Calculated properties

Task: estimate the r²SCAN result for the tantalum nickel germanide Ta4NiGe (space group #124).
Answer: volume 16.1 Å^3/atom

Q: What does r²SCAN give for the La-Mg-Ag compound LaMgAg2 (space group #225)?
A: The volume is 23.6 Å^3/atom.

Task: estimate the GGA-PBEsol result for Li3Al2 (space group R-3m).
Answer: volume 15.9 Å^3/atom

Task: estimate the r²SCAN result for the zirconium selenide Zr2Se3 (space group #12).
Answer: volume 23.2 Å^3/atom

Q: What does WC give for K2AgP (space group Cmcm)?
A: The volume is 27.6 Å^3/atom.
Experimentally, it has a volume of 28.14 Å³/atom (diffraction).

Task: estimate the r²SCAN result for Zr5Pb2C3 (space group R-3m).
Answer: volume 17.5 Å^3/atom

Task: estimate the GGA-PBE result for alpha-tungsten.
Answer: volume 16.1 Å^3/atom
In the lab, W (Im-3m) shows a volume of 15.85 Å³/atom (diffraction).

Task: estimate the GGA-PBE result for CsCl-type TiRu ((001) plane strained biaxially by +0.5%).
Answer: volume 14.7 Å^3/atom
Experimentally, unstrained TiRu (Pm-3m) has a volume of 14.47 Å³/atom (diffraction).

Task: estimate the GGA-PBEsol result for ZrSc3N4 (space group Pm-3m).
Answer: volume 11.3 Å^3/atom

Task: estimate the GGA-PBE result for the erbium nickel telluride Er7Ni2Te2 (space group #44).
Answer: volume 25.6 Å^3/atom
When Er7Ni2Te2 (Imm2) is measured, the volume is 25.26 Å³/atom (110 K, diffraction).

Task: estimate the r²SCAN+rVV10 result for magnesium heptaboride (space group #74).
Answer: volume 7.8 Å^3/atom
When it is measured, the volume is 7.95 Å³/atom (293 K, diffraction).

Task: estimate the PET-OMAD-S (machine-learned potential) result for PdAuGaSb (space group P3m1).
Answer: volume 19.5 Å^3/atom

Q: What does r²SCAN give for the Hf-Fe-Ni compound Hf2FeNi (space group #225) (ISPIN = 1)?
A: The volume is 15.5 Å^3/atom.

Task: estimate the PET-OMAD-S (machine-learned potential) result for fcc silver (at 3 GPa).
Answer: volume 16.2 Å^3/atom
In experiments on Ag (Fm-3m) at ambient pressure, the volume is 16.87 Å³/atom (diffraction).

Q: What does r²SCAN give for the Co-Pd compound Co7Pd (space group #123)?
A: The volume is 11.5 Å^3/atom.

Q: What does r²SCAN give for the sodium palladium antimonide NaPdSb (space group #63)?
A: The volume is 22.5 Å^3/atom.

Q: What does r²SCAN give for ScZrN2 (space group P4/mmm)?
A: The volume is 11.7 Å^3/atom.

Task: estimate the r²SCAN result for the sodium titanium osmium oxide Na4Ti3OsO12 (space group #161) (ISPIN = 1).
Answer: volume 11.1 Å^3/atom

Task: estimate the r²SCAN result for ordered Sn0.25Si0.75 (space group #115).
Answer: volume 23.4 Å^3/atom

Task: estimate the r²SCAN result for the Sc-V-Al compound ScV2Al20 (space group #227).
Answer: volume 16.0 Å^3/atom
Experimentally, ScV2Al20 (Fd-3m) has a volume of 16.56 Å³/atom (diffraction).

Q: What does r²SCAN+U give for NaMnCrBr6 (space group F-43m)?
A: The volume is 30.7 Å^3/atom.

Task: estimate the GGA-PBE result for CoNi3Si8 (space group Pm-3m).
Answer: volume 13.2 Å^3/atom

Q: What does r²SCAN give for Nd2 O2 Se3 Ti1 (space group #63)?
A: The volume is 21.3 Å^3/atom.

Task: estimate the GGA-PBE result for B1 strontium oxide.
Answer: volume 17.6 Å^3/atom
In the lab, it shows a volume of 17.18 Å³/atom (diffraction).